First-principles data

Formula & Space group & System & Method & Aqueous decomposition free energy ΔG_pbx at 1.23 V and pH 7 [eV/atom] & Proportion of atoms other than O and H forming aqueous or gaseous species at 1.23 V and pH 7 [%] & Pilling–Bedworth ratio for the O-containing solids formed at pH 7 and 1.23 V \\
\hline
GeSi₂As₃ & C2/m & pH: 7 & a Pourbaix diagram (r²SCAN+D4, with tabulated energies of ions and oxides) & 6.36 & 100 & 0.0 \\